Computed values

N6NbTiZr4 (P3m1, No. 156) was studied in r2SCAN meta-GGA, where its density of states within about 0.4 eV of the Fermi energy equals 0.372 states/eV per atom. The point defect K_Sr in Cu2O3Sr (Cmmm, No. 65) (on 1 of 9 sublattice sites) was studied in HSE06 hybrid DFT, where its density of states within about 0.4 eV of the Fermi energy equals 0.222 states/eV per atom. Within r2SCAN+rVV10, C7H11MnN5O7 (P-1, No. 2) is found to have a hydrostatic pressure coefficient of the energy gap of -169 meV/GPa, a calculated band gap volume deformation potential of 2.92 eV, a calculated dE_g^dir/d ln V of 2.92 eV, a slope of ln(magnetic moment) vs. ln(volume) of 0.01 and a bulk modulus of 17.3 GPa. Bi2NiGaO6 (R3) was studied in r2SCAN+U, where its Vzz(Ni) equals -0.35 ×10²¹ V/m², its EFG asymmetry parameter η at the Ni site equals 0.84, its absolute value of the nuclear quadrupole coupling constant of nickel equals 1.36 MHz, its max. NQR freq. (Ni) equals 0.757 MHz, its Vzz(Ga) equals 2.48 ×10²¹ V/m² and its EFG asymmetry parameter η at the Ga site equals 0.04. Within r2SCAN meta-GGA, Cr2N (Pbcn) is found to have a stiffness matrix element C11 of 313 GPa, a stiffness matrix element C12 of 56.8 GPa, a stiffness matrix element C13 of 127 GPa, a stiffness matrix element C22 of 347 GPa, a stiffness matrix element C23 of 41.3 GPa and a stiffness matrix element C33 of 307 GPa. Cu2DyO2Se2Y (P4mm, No. 99) was studied in r2SCAN shifted to the HSE06 gap (remark: 4f levels left out), where its calculated absorption onset relative to the band gap equals 0.05 eV, its lowest photon energy with direct absorption coefficient α_dir ≥ 10 μm⁻¹ equals 3.48 eV, its direct-transition absorption coefficient α(589 nm) equals 0.00 per μm and its photovoltaic efficiency limit of a 0.5 μm film from direct optical transitions equals 12.4 %. Within r2SCAN meta-GGA, NO3Zr8 (C2/m, No. 12) is found to have a mean imaginary dielectric constant ε₂ due to interband transitions at wavelengths of 800 to 2500 nm of 29. The (010) surface of CuF4Pb (C2/m, No. 12) (11.5 Å thick) was studied in HSE06 hybrid DFT, where its highest spin moment of any atom equals 0.810 μB. Within r2SCAN meta-GGA, BeF4Tl2 (Pnma, No. 62) is found to have a cell volume per atom of 16.4 Å^3/atom. Measurements on it find a volume of 16.56 Å³/atom (100 K, diffraction). Within HSE06 hybrid DFT, the F_i–Sn_Ge pair in zincblende Si0.5Ge0.5 (long-range-ordered alloy) (remark: Sn_Ge(0) can rearrange into a lower defect; F_i(+1) can rearrange into a lower defect; F_i can rearrange into a lower defect) is found to have a binding energy for p-type limit, EF = Ev (isolated defects minus complex) of 0.06 eV. Ga3IrTi2 (P6_3/mmc, No. 194) was studied in r2SCAN meta-GGA, where its magnetic moment per atom equals 0.00 μB per atom. CsDyTe3Zn (Cmcm, No. 63) was studied in BLYP, where its cell volume per atom equals 40.9 Å^3/atom. Measurements on it find a volume of 35.46 Å³/atom (153 K, diffraction). Within r2SCAN+rVV10, CuIn3Ni (P3m1, No. 156) is found to have a crystallographic density Dx of 8.62 g/cm3, an energy above the lowest-energy combination of other phases of 17 meV per atom, a cohesive energy of 3.53 eV/atom and a density of states at the Fermi level of 0.20 per eV per atom. Within r2SCAN meta-GGA, Ga4Ir5Ni (P4/mmm, No. 123) is found to have a mean imaginary dielectric constant ε₂ due to interband transitions at wavelengths of 800 to 2500 nm of 28. Within r2SCAN+U, alpha-Ni2O7P2 is found to have a stiffness matrix element C44 of 65.6 GPa, a stiffness matrix element C55 of 66.1 GPa, a stiffness matrix element C66 of 81.2 GPa, a stiffness matrix element C15 of -18.5 GPa, a stiffness matrix element C25 of -23.8 GPa and a stiffness matrix element C35 of 6.7 GPa. The 151Eu Mössbauer resonance in Br2CeEuO2 (P4mm, No. 99) was studied in r2SCAN+rVV10, where its δIS (Eu, rel. to EuF3) equals -5.9 mm/s. Bi5Se8 (F-43m, No. 216) was studied in HSE06, intrinsic part, bands filled at 300 K (remark: without its moments), where its σSH (HSE06) equals -1 ħ/e S/cm and its HSE06 spin Hall conductivity with spin polarization parallel to the spin current equals 0 ħ/e S/cm. Within r2SCAN meta-GGA, W at infinite dilution in beta-NTa2 (remark: it replaces Ta; with a chemical potential of -0.39 eV for the replaced atom) is found to have a solution energy relative to the elemental solute of 1.04 eV. Within r2SCAN meta-GGA, CuPd2Ti (I4/mmm, No. 139) is found to have an interband contribution to ε2 at 3 eV of 21 and an interband contribution to ε2 at 5 eV of 6.2. Pb2Zn2Se3Te (Pm) was studied in r2SCAN meta-GGA, where its cell volume per atom equals 28.9 Å^3/atom. Within r2SCAN+U, LiNbO3-type MnO3Sn (temp. 600 K) is found to have a 50% thermal conductivity accumulation frequency at 100 nm grain size of 89 1/cm and a 90% thermal conductivity accumulation frequency at 100 nm grain size of 241 1/cm. η-CNi6W6 was studied in r2SCAN meta-GGA, where its free-carrier plasma frequency equals 2.3 eV, its square root of the mean-square Fermi velocity equals 0.17 ×10⁶ m/s, its density of states at the Fermi level for both spins equals 0.79 per eV per atom, its λ equals 0.34, its transport electron-phonon coupling constant equals 0.35 and its phonon energy ħω where cumulative λtr(ω) reaches λtr/2 equals 18 meV. The v_N–Zr_Al pair in wurtzite AlN was studied in PBE0, where its (+3/+2) CTL above the VBM equals 0.90 eV, its (+2/+1) CTL above the VBM equals 3.06 eV, its (+1/0) CTL above the VBM equals 3.66 eV, its (0/-1) CTL above the VBM equals 4.59 eV and its (-1/-2) CTL above the VBM equals 5.21 eV. Electrons in Ag2GeSe2S (Cmc21) was studied in HSE06 with spin–orbit coupling, where its Seebeck coefficient S at T = 300 K and doping concentration 1e+18 cm⁻³ equals -256 μV/K, its Seebeck coefficient S at T = 300 K and doping concentration 1e+19 cm⁻³ equals -97 μV/K and its Seebeck coefficient S at T = 300 K and doping concentration 1e+20 cm⁻³ equals -26 μV/K. C2GaSiZr4 (P-6m2, No. 187) was studied in PET-OMAD-S (machine-learned potential), where its bulk modulus equals 133 GPa. Within HSE06 hybrid DFT, O4TiZn2 (C2, No. 5) is found to have a calculated band gap Eg of 3.96 eV. In the lab, O4TiZn2 (cubic inverse spinel, Fd-3m) shows an optical gap of 3.56 eV (direct Tauc plot, phase assigned within multiphase powder, diffuse reflectance Tauc plot). Li11Nb12O36 (P1, No. 1) was studied in HSE06 hybrid DFT, where its largest unsigned sphere-projected magnetic moment among oxygen sites equals 0.79 μB. Within DFT (PBEsol), MnNiPt6 (P4/mmm, No. 123) is found to have a G_VRH of 102.3 GPa, a Hill-averaged Young's modulus of 271.0 GPa, an elastic constant C11 of 357.5 GPa, an elastic constant C12 of 212.9 GPa, an elastic constant C13 of 204.7 GPa and an elastic constant C33 of 352.4 GPa. Within r2SCAN+rVV10 with HSE06 band edges, Fm-3m Al(100) on Pm-3m KHgF3(100) (remark: this method failed a lab check: a barrier's change between two metals on one substrate) is found to have an n-type SBH of -0.417 eV and a p-type SBH of 2.58 eV. Within r2SCAN meta-GGA, CuNi2Ta (Pmmn, No. 59) is found to have a mean net atomic charge of Ta from Bader analysis of 1.33 e, a mean net atomic charge of Ni from Bader analysis of -0.51 e and a mean net atomic charge of Cu from Bader analysis of -0.30 e. Co5LiSe8 (F-43m, No. 216) was studied in r2SCAN meta-GGA, where its μ0M equals 0.093 T and its spin polarization ratio at the Fermi level equals 75 %. Within HSE06 hybrid DFT, ordered LaInZnTe0.5Se2.5 (Pm, No. 6) is found to have a direction-averaged hole mass mh (harmonic mean) of 0.467 mₑ, a G_VRH of 12.75 GPa, a Hill-averaged Young's modulus of 30.75 GPa, a mixing energy relative to LaInZnTe3 and LaInZnSe3 in the P21/m structure of 6.354 meV per atom, a Hill-averaged Poisson ratio of 0.206 and a polycrystalline longitudinal sound velocity of 2.625 km/s.